Co1 Ir1 Os4 Re2 (Amm2, #38) by r²SCAN → density 20.97 g/cm3, energy relative to competing phases 33 meV atom⁻¹, cohesive energy 7.49 eV atom⁻¹, density of states at the Fermi energy 0.54 per eV per atom
K5V10O4F17 (Cmmm) by r2SCAN+U → density 3.79 g/cm3
Al2 Nb1 Ru3 (P4/mmm, #123) by GGA-PBEsol → average volume per atom 14.0 Å^3/atom
UAsS (P4/nmm) by r²SCAN → formation enthalpy -1.48 eV atom⁻¹
Fe1 Pd3 (Pm-3m, #221), constrained to the Co3Fe lattice by EAM (force field) → speed of sound (longitudinal, polycrystalline) 6.588 km s⁻¹, S-wave velocity of the polycrystalline material 2.622 km s⁻¹, θ_D from elastic constants 394.6 K
C3 V2 Zr1 (I4/mmm, #139) by PET-OMat-S (machine-learned potential) → wavenumber of the lowest-lying optical phonon at the Brillouin zone centre (negative if imaginary) 199.5 1/cm
Sc1 Zr1 (Pmmn, #59) by r²SCAN → calculated VBM–CBM gap 0.00 eV
Br3 Cl3 Rb2 Te1 (Fmm2, #42) by r²SCAN → highest Γ-point phonon frequency of the simulation cell 262.4 1/cm
B1 Ga1 P1 Sb1 (P3m1, #156), +2% (0001) biaxial strain by GGA-PBEsol → wavenumber of the lowest-lying optical phonon at the Brillouin zone centre (negative if imaginary) 71.83 1/cm, Tr(κ_L)/3 at 300 K 57.88 W/(m·K), lattice thermal conductivity perpendicular to the c axis at 300 K 62.74 W/(m·K), lattice contribution to the c-axis thermal conductivity at 300 K 48.15 W/(m·K), average κ_L at 300 K (isotopically pure) 60.78 W/(m·K)
KCu3V4O12 (Im-3) by r²SCAN → calculated VBM–CBM gap 0.00 eV
HF/TFA (230 °C, 20000 Pa) by B3LYP-D3(BJ) (remark: the pressure is the additive's, beside 1,000 Pa of HF) → additive-assisted transition-state energy on nitride -0.45 eV
Al3 Be1 Sc1 Zr1 (R-3m, #166) by r²SCAN (remark: the magnetic order is undecided) → maximum local magnetic moment 0.08 Bohr magnetons, magnetic polarization J 0.03 T, magnitude of the spin polarization at the Fermi level 14 %, energetic preference for ferromagnetism over the lowest-lying alternative ordering 0.0 meV per magnetic atom
argutite (germanium dioxide) by GGA-PBEsol → hole effective mass m_h* harmonically averaged over directions 1.262 mₑ, Hill-averaged shear modulus G_H 133.4 GPa, polycrystalline Young's modulus (Hill) 335.4 GPa, elastic tensor component C11 296.0 GPa, elastic tensor component C12 172.1 GPa [measured: shear modulus 150 GPa (tetragonal), Young's modulus 378 GPa (tetragonal, isotropic average), C11 337.2 GPa (rutile structure, 298 K), C12 188.2 GPa (single crystal, ultrasonics)]
ordered Zn0.25Cd0.75Se (P-43m, #215) by GGA-PBEsol → Hill-averaged shear modulus G_H 18.07 GPa, polycrystalline Young's modulus (Hill) 48.89 GPa, highest Γ-point phonon frequency of the simulation cell 197.7 1/cm, ΔH_mix relative to ZnSe (F-43m) and CdSe (F-43m) 8.044 meV atom⁻¹, Poisson's ratio from the Hill-averaged bulk and shear moduli 0.353, speed of sound (longitudinal, polycrystalline) 3.771 km s⁻¹
ordered Rb0.5Na1.5SO4 (P-3m1, #164) by r2SCAN+rVV10 → lowest zone-center optical phonon frequency -137 1/cm, highest phonon frequency at Γ with the non-analytical term correction 1233 1/cm
La1 Pt1 (Cmcm, #63) by r²SCAN → ρ(300 K) for 8 nm × 8 nm wire from r2SCAN 22.2 μΩ·cm